orthorhombic GaVO₄ (gallium vanadate) (Cmcm, orthorhombic) | HSE06+BSE | Eb (lowest direct exciton) 1.114 eV | optical gap (lowest bright exciton) 3.745 eV | refractive index n at 589 nm with electron-hole interaction 2.142
orthorhombic C1 V3 (Cmcm, orthorhombic) | PET-OMAD-S (machine-learned potential) (remark: without LO-TO splitting) | highest optical phonon frequency at Γ 591 cm-1
monoclinic Ca3 Ga2 Sn2 (C2/m, monoclinic) | r2SCAN | spectral reflectance R(λ) at 450 nm 48 % | spectral reflectance R(λ) at 550 nm 50 % | spectral reflectance R(λ) at 633 nm 49 % | spectral reflectance R(λ) at 650 nm 50 %
rhombohedral Hf4 N8 Sc3 Ti1 (R3̄m, rhombohedral) | r2SCAN | absorption cross section per unit volume of a small sphere in water from 400 to 700 nm 49 μm²/μm³ | absorption cross section per unit volume of a small sphere in water from 700 to 1350 nm 2.5 μm²/μm³
ThMn2Si2 (I4/mmm) | r2SCAN | rigidity modulus 78.3 GPa | modulus of elasticity 188 GPa | Poisson coefficient 0.20 | mass per unit volume 7.49 g/cm^3 | bulk modulus of elasticity 105 GPa | A^U 0.15
tetragonal Ga2 Sr1 Te4 (I422, tetragonal) | G0W0 with spin-orbit coupling | calculated energy gap 1.04 eV [expt.: Ga2 Sr1 Te4 (I4/mcm): band gap 0.93 eV (powder, 295 K, diffuse reflectance)]
tetragonal As2 Mg4 P1 Rb1 (P4/mmm, tetragonal) | MACE-MPA-0 (machine-learned potential) | formation energy -0.62 eV atom⁻¹
Mg3Cu5 (Cmmm) | r2SCAN | bare Drude plasma energy 8.19 eV | minimum unscreened plasma energy over polarizations 7.97 eV | energy of the lowest plasmon mode 11.27 eV | −Re(ε)/Im(ε) at a wavelength of 633 nm 1.2 | percentage of solar radiation absorbed by an opaque slab 19 % | visible light transmission (VLT) through a 10 nm film 30 %
Mg4B6O12S (I-43m), holes | r²SCAN+SOC | S (600 K, doping 1e+18 cm⁻³) 793 μV/K | S (600 K, doping 1e+19 cm⁻³) 595 μV/K | S (600 K, doping 1e+20 cm⁻³) 397 μV/K | S (600 K, doping 1e+21 cm⁻³) 203 μV/K
tetragonal Ru3 Ta4 W1 (I4/mmm, tetragonal), neutral vacant W site (VW), relative to the pure elements, supercell of 32 atoms | SevenNet-l3i5 (machine-learned potential) | formation enthalpy 1.36 eV
rhombohedral TaS₂ (tantalum(IV) sulfide) (R3̄m, rhombohedral), -0.8% (0001) biaxial strain | HSE06+D3(BJ) | volume 18.2 Å^3/atom [expt.: unstrained TaS2 (Fmm2): volume 35.06 Å³/atom (diffraction)]
Y2AuSn (P21/m) | r2SCAN (remark: metallic, and in good metals electrons carry most of the heat) | B/G ratio 2.13 | speed of sound (longitudinal) 4.00 km s⁻¹ | shear-wave speed cs 2.15 km s⁻¹ | average sound velocity 2.40 km s⁻¹ | Debye temperature 241 K | minimum lattice thermal conductivity 0.53 W/m·K
orthorhombic MgSiN2 (Pna21) | r2SCAN (remark: no self-trapped carrier was found) | electron self-trapping energy 0.00 eV | energy gain from electron self-localization on a metal or metalloid atom 0.00 eV
orthorhombic Au1 Ir1 Zr2 (Amm2, orthorhombic) | r2SCAN | absorption cross section per unit volume of a small sphere in water from 400 to 700 nm 13 μm²/μm³ | absorption cross section per unit volume of a small sphere in water from 700 to 1350 nm 5.2 μm²/μm³
Mo2Ru2CN (Pm), neutral Ru-on-Mo antisite (next to 2 C and 1 N), 36-atom cell | r2SCAN | avg. 1NN radial relaxation around the defect (+ outward, − inward) -0.018 Å | maximum change in position of a host atom 0.051 Å
Ti2CN4 (P-3m1) | r2SCAN (remark: without LO-TO splitting) | highest optical phonon frequency at Γ 2101 cm-1